DFT results

Compound  Symmetry  Case  expt.  Theory  γ [mJ/(mol K²)]
TaVSi2As2  P4mm  +3.6% biaxial strain in the (110) plane  -  PBEsol+DMFT  3.900
orthorhombic ordered VSi₀.₅Ge₀.₅  Pmc2₁, No. 26  -  -  PBEsol+DMFT  10.470
CoNi3Se4  P-43m  -1.5% biaxial strain in the (110) plane, other dimensions held  -  PBEsol+DMFT  33.752
tetragonal ordered W₀.₇₅Mo₀.₂₅  P4/mmm, No. 123  -  -  PBEsol+DMFT  1.320
tetragonal Ti₂CoCu intermetallic  P4mm, No. 99  -  -  PBEsol+DMFT  16.724
orthorhombic Ru₂RhAl₃ intermetallic  Cmmm, No. 65  -  -  PBEsol+DMFT  9.942
tetragonal scandium copper cobalt carbide ScCuCo₂C  P4/mmm, No. 123  -  -  PBEsol+DMFT  11.575
A15 GeV₃  Pm3̄n, No. 223  -  Sommerfeld coefficient 32.32 mJ/(mol K²) (by relaxation calorimetry, on a polycrystal)  PBEsol+DMFT  24.052